At the r2SCAN level, CrFeAl4 [P4/mmm, no. 123] shows a net moment of 0.00 μB per atom.
According to r²SCAN with HSE06 band edges, Nb_Si in MgSiAsP [Cc, no. 9] (in the growth that favours it most) has a formation energy with Fermi level at valence band top (charge +1) of 1.58 eV, a formation energy with Fermi level at valence band top (charge 0) of 2.45 eV, a formation energy with Fermi level at valence band top (charge -1) of 4.21 eV and a formation energy with Fermi level at valence band top (charge -2) of 6.98 eV.
At the r²SCAN+D4 level, CuAlCOCl4 [P-1, no. 2] (+0.5% uniaxial strain along [100]) (remark: doubtful: the cell may not be fully relaxed) shows a calculated band gap of 4.07 eV.
At the DD-PBE0 level, Bi2OS2 [P4/nmm, no. 129] (-2.25% biaxial strain in the (001) plane) shows a calculated smallest direct gap of 1.220 eV. In the lab, unstrained Bi2OS2 (tetragonal layered, CeOBiS2 type, P4/nmm) shows a band gap of 0.99 eV (powder, diffuse reflectance).
At the r²SCAN+rVV10 level, Ba2VS4 [P21/m] shows a net moment of 0.14 μB per atom.
At the r2SCAN level, Ta3FeAl2C [Fd-3m, no. 227] shows a log moment slope with log volume of 3.60 and a hydrostatic bulk modulus of 208 GPa.
According to HSE06, Na2CN2 [C2/m, no. 12] has an electronic permittivity of 2.61, a refractive index of 1.62, a birefringence of 0.320, a reflectance below the gap of 0.056 and an electronic polarisability of 5.33 Å³ per formula unit.
According to r²SCAN+rVV10, C15H14O4 [P-1, no. 2] has an electron mass (at 9° from [1−10]) of 4.9 m_e, an electron mass (at 2° from [110]) of 15 m_e and an electron mass (at 2° from the normal to the ab plane) of 49 m_e.